α-lithium aluminum oxide; PBEsol, at 300 K with vibrations; mean atomic volume at T = 300 K from the PBEsol functional with lattice vibrations: 8.21 Å3/atom; vs experimental value: LiAlO2 (P41212): volume 10.43 Å³/atom (345 K, diffraction)
PaRe2 (I41/amd); PBEsol, at 300 K with vibrations; mean atomic volume at T = 300 K from the PBEsol functional with lattice vibrations: 18.33 Å3/atom
Mg2Rh5GeB2 (P4/mbm); PBEsol, at 300 K with vibrations; mean atomic volume at T = 300 K from the PBEsol functional with lattice vibrations: 12.67 Å3/atom; vs experimental value: volume 12.61 Å³/atom (diffraction)
RbLiS (P4/nmm); PBEsol, at 300 K with vibrations; mean atomic volume at T = 300 K from the PBEsol functional with lattice vibrations: 23.53 Å3/atom; vs experimental value: volume 23.67 Å³/atom (diffraction)
Zr5Ir3N (P63/mcm); PBEsol, at 300 K with vibrations; mean atomic volume at T = 300 K from the PBEsol functional with lattice vibrations: 16.87 Å3/atom
MgPd6BBi (P4/nmm); PBEsol, at 300 K with vibrations; mean atomic volume at T = 300 K from the PBEsol functional with lattice vibrations: 15.36 Å3/atom
Hf5Si3N (P63/mcm); PBEsol, at 300 K with vibrations; mean atomic volume at T = 300 K from the PBEsol functional with lattice vibrations: 16.02 Å3/atom
CeRuC2 (Cmcm); PBEsol, at 300 K with vibrations; mean atomic volume at T = 300 K from the PBEsol functional with lattice vibrations: 13.13 Å3/atom
Th3NbInSn4 (Cmcm); PBEsol, at 300 K with vibrations; mean atomic volume at T = 300 K from the PBEsol functional with lattice vibrations: 25.99 Å3/atom
Th2Pd3Ge4 (Cmcm); PBEsol, at 300 K with vibrations; mean atomic volume at T = 300 K from the PBEsol functional with lattice vibrations: 19.28 Å3/atom
Au2HfAl (Fm-3m); PBEsol, at 300 K with vibrations; mean atomic volume at T = 300 K from the PBEsol functional with lattice vibrations: 17.70 Å3/atom
LuB4 (P4/mbm); PBEsol, at 300 K with vibrations; mean atomic volume at T = 300 K from the PBEsol functional with lattice vibrations: 9.73 Å3/atom